{"formula": "elpasolite Rb2KCoF6", "case": "temperature: 300", "xc": "self-consistent phonons (a learned potential corrected by PBEsol, on DFT's structure as the potential relaxed it when warm)", "static ω_min in the superlattice (300 K, SCPH, PBEsol-corrected MLIP) [cm^-1]": 32, "static ω_min of the cell-doubling modes (SCPH, 300 K, PBEsol-corrected potential) [cm^-1]": 48, "static SCPH frequency of the lowest Γ-point optical mode at room temperature with a PBEsol-corrected potential [cm^-1]": 47, "anharmonicity measure σ at room temperature (SCPH, PBEsol-corrected potential)": 0.28, "volume per atom at room temperature (SCPH, PBEsol-corrected ML potential) [Å³/atom]": 16.62, "F_vib(300 K) from SCPH with a PBEsol-corrected MLIP [meV atom⁻¹]": -10.3}
{"formula": "KNa2Ag2Cl5", "sg": "I4/mmm, no. 139", "case": "temperature: 300", "xc": "self-consistent phonons (a learned potential corrected by PBEsol, on DFT's structure as the potential relaxed it when warm)", "static ω_min in the superlattice (300 K, SCPH, PBEsol-corrected MLIP) [cm^-1]": -68, "static ω_min of the cell-doubling modes (SCPH, 300 K, PBEsol-corrected potential) [cm^-1]": -68, "static SCPH frequency of the lowest Γ-point optical mode at room temperature with a PBEsol-corrected potential [cm^-1]": 21, "anharmonicity measure σ at room temperature (SCPH, PBEsol-corrected potential)": 0.66, "volume per atom at room temperature (SCPH, PBEsol-corrected ML potential) [Å³/atom]": 23.51}
{"formula": "AgGe2SbTe4", "sg": "R3m, no. 160", "case": "temperature: 300", "xc": "self-consistent phonons (a learned potential corrected by PBEsol, on DFT's structure as the potential relaxed it when warm)", "static ω_min in the superlattice (300 K, SCPH, PBEsol-corrected MLIP) [cm^-1]": 20, "static ω_min of the cell-doubling modes (SCPH, 300 K, PBEsol-corrected potential) [cm^-1]": 20, "static SCPH frequency of the lowest Γ-point optical mode at room temperature with a PBEsol-corrected potential [cm^-1]": 47, "static-limit frequency of the lowest optical phonon at Γ, if it is IR-active, at room temperature from SCPH with a PBEsol-corrected interatomic potential [cm^-1]": 47, "lattice anharmonicity σ from SCPH at room temperature, structure optimised using a machine-learned force field with a PBEsol correction": 0.36, "volume per atom at room temperature (SCPH, PBEsol-corrected ML potential) [Å³/atom]": 26.91}
{"formula": "LaZn2Al2", "sg": "I4/mmm, no. 139", "case": "temperature: 300", "xc": "self-consistent phonons (a learned potential corrected by PBEsol, on DFT's structure as the potential relaxed it when warm)", "static ω_min in the superlattice (300 K, SCPH, PBEsol-corrected MLIP) [cm^-1]": 50, "static ω_min of the cell-doubling modes (SCPH, 300 K, PBEsol-corrected potential) [cm^-1]": 82, "static SCPH frequency of the lowest Γ-point optical mode at room temperature with a PBEsol-corrected potential [cm^-1]": 93, "anharmonicity measure σ at room temperature (SCPH, PBEsol-corrected potential)": 0.20, "volume per atom at room temperature (SCPH, PBEsol-corrected ML potential) [Å³/atom]": 19.53, "F_vib(300 K) from SCPH with a PBEsol-corrected MLIP [meV atom⁻¹]": -18.7, "experiment": "volume = 20.29 Å³/atom (diffraction)"}